Simulation summary

[an estimate of Ce³⁺'s light (PBEsol ΔSCF and a learned potential's force constants, scaled to measurement)] olivine-type LuNaSiO₄: estimated energy of Ce³⁺'s 5d-4f emission = 3.22 eV